Reported measurements

Task: give the experimental result for H20C3N4O10 (Fmm2, 148 atoms per cell, diffraction).
Answer: unit cell volume 1200 Å³